Task: estimate the r2SCAN+U result for Ni4MgO8 in R-3m, #166.
Answer: formation energy -1.19 eV per atom

Task: estimate the hybrid DFT (HSE06) result for AuCuS in Cmcm, #63.
Answer: formation energy -0.21 eV per atom

Q: What does MACE-MPA-0 (machine-learned potential) give for ZrSc4Mg in P4/mmm, #123?
A: The formation energy is 0.01 eV per atom.

Q: What does r2SCAN+rVV10 give for TaInS2 in P-6m2, #187?
A: The formation energy is -1.02 eV per atom.

Q: What does DFT (r2SCAN) give for double perovskite NbLa2LiO6?
A: The formation energy is -3.32 eV per atom.

Q: What does DFT (r2SCAN) give for Ni4ErAs2 in P42/mnm, #136?
A: The formation energy is -0.66 eV per atom.

Q: What does DFT (r2SCAN) give for Zr16Ca3SrC12N8 in R-3m, #166?
A: The formation energy is -1.28 eV per atom.

Task: estimate the DFT (r2SCAN) result for MgScIrSn in F-43m.
Answer: formation energy -0.62 eV per atom

Q: What does SevenNet-0 (machine-learned potential) give for TiSi2 (titanium disilicide) in Cmmm, #65?
A: The formation energy is -0.56 eV per atom.
Experiment gives TiSi2 (Fddd) a formation enthalpy of -160 kJ/mol (mass spectrometry).

Q: What does DFT (r2SCAN) give for CuBaGe2 in R-3m, #166?
A: The formation energy is -0.37 eV per atom.

Q: What does HSE06+D3 give for GaZnAgS3 in I-42d, #122?
A: The formation energy is -0.72 eV per atom.

Q: What does DFT (r2SCAN) give for Nb5Pd4Pt in P4/mmm?
A: The formation energy is -0.38 eV per atom.

Task: estimate the r2SCAN+rVV10 result for Th2AcLaSb4 in P2/m, #10.
Answer: formation energy -1.31 eV per atom

Q: What does DFT (r2SCAN) give for Ga2Ir3Ti in P4/mmm, #123?
A: The formation energy is -0.66 eV per atom.

Task: estimate the r2SCAN+U result for W4MgO12 in P1, #1.
Answer: formation energy -2.22 eV per atom

Q: What does rVV10 give for Pb2Se3 in R-3m, #166?
A: The formation energy is -0.29 eV per atom.

Task: estimate the DFT (r2SCAN) result for GaIrAg2 in P4/nmm, #129.
Answer: formation energy -0.08 eV per atom

Q: What does TM give for Fe2MgO3 in Immm, #71 (remark: doubtful: it includes the strain energy of another functional's geometry)?
A: The formation energy is -1.61 eV per atom.

Task: estimate the DFT (r2SCAN) result for Co2MnCrTa2 in C2/m, #12 (remark: doubtful).
Answer: formation energy -0.08 eV per atom

Task: estimate the DFT (r2SCAN) result for Au2AgPtPd4 in P4/mmm, #123.
Answer: formation energy -0.06 eV per atom

Q: What does DFT (r2SCAN) give for NbCa3O5 in P21/c, #14?
A: The formation energy is -3.09 eV per atom.

Task: estimate the r2SCAN+rVV10 result for Ga2RaTe4 in I422, #97.
Answer: formation energy -0.90 eV per atom

Task: estimate the MS1 result for Sn3Bi4O12 in I4/mmm, #139 (remark: doubtful: it includes the strain energy of another functional's geometry).
Answer: formation energy -1.28 eV per atom

Task: estimate the hybrid DFT (HSE06) result for BeMgS2 in Pna21, #33.
Answer: formation energy -1.34 eV per atom